Calculated properties

formula; space group; method; remark; magnetic moment [Bohr magnetons per atom]; measured
LaRh3Pt2; P6/mmm; r2SCAN; -; 0.00; -
Hg6I5Cl; P3m1; r2SCAN+rVV10; -; 0.00; -
KAuPo; Pmma, no. 51; r2SCAN+rVV10; -; 0.00; -
silver oxide Ag7O6; R-3m, no. 166; r2SCAN; -; 0.00; -
thortveitite-type In2Ge2O7; C2/m; PBE; -; 0.00; -
uranium manganese germanide UMn2Ge2; I4/mmm, no. 139; PBE; -; 0.26; saturation moment per atom = 1.23 μB (single crystal, pulsed-field magnetisation along the easy c axis)
Sc2Co17; R-3m; PBE; -; 1.35; -
TlCa2SbTe4; C2/c, no. 15; r2SCAN+rVV10; -; 0.00; -
intermetallic LiHfCoSn; F-43m, no. 216; r2SCAN+rVV10; -; 0.00; -
intermetallic TaCuGa; Cmcm, no. 63; r2SCAN; -; 0.00; -
intermetallic Hf2Mo3Zn; P4/mmm, no. 123; r2SCAN; -; 0.00; -
strontium samarium carbide SrSm3C; Pm-3m, no. 221; r2SCAN; "4f moments left out; the magnetic order is undecided"; 0.10; -
Rb2NdScSe4; R-3m; r2SCAN+rVV10; 4f moments left out; 0.00; -
intermetallic PrPdCd4; P-6m2, no. 187; r2SCAN; 4f moments left out; 0.00; -
MnCr2Te2Se2; R3m; r2SCAN; -; 1.57; -
thallium tantalum sulfide TlTa2S4; R-3m, no. 166; r2SCAN+rVV10; -; 0.00; -
manganese copper germanide MnCuGe; Pnma, no. 62; r2SCAN; -; 0.00; -
barium bismuth fluoride BaBiF6; Cmme, no. 67; PBEsol; -; 0.00; -
A15 Nb3Sn; Pm-3n; r2SCAN; the magnetic order is undecided; 0.13; -
TlV2O4(IO3)3; Ima2, no. 46; r2SCAN+rVV10; -; 0.00; -
cobalt iron fluoride CoFeF6; P21/c, no. 14; r2SCAN+U; -; 0.12; -
K2HCl; P4/mmm, no. 123; r2SCAN+rVV10; -; 0.00; -
ZrTaB2; Amm2; r2SCAN; -; 0.00; -
K2Zn3SiAs4; C222, no. 21; r2SCAN; -; 0.00; -
Nb2FeB2; Pbam; r2SCAN; -; 0.00; -
disilver sulfide; P212121, no. 19; r2SCAN+rVV10; -; 0.00; -
Rb2TeSe2; Imm2, no. 44; r2SCAN+rVV10; -; 0.00; -
zinc imide; P213, no. 198; r2SCAN+D4; -; 0.00; -
dichlorine trioxide; P212121, no. 19; r2SCAN+D4; -; 0.00; -
Fr4Sn2S5; Cm; r2SCAN; -; 0.00; -
intermetallic SrBi; Pm-3m, no. 221; LDA; -; 0.00; -
intermetallic Cu3Al2; P-3m1, no. 164; r2SCAN; -; 0.00; -